Simulation summary

| Crystal | Symmetry | Theory | Remark | Theoretical optical gap by G0W0 and the Bethe-Salpeter equation [eV] | expt. |
|---|---|---|---|---|---|
| trigonal SrZn₂N₂ | P3̄m1 | G0W0 with the Wannier-Mott model (from r²SCAN) | with the binding by the Wannier-Mott model | 1.63 | band gap 1.6 eV (powder) |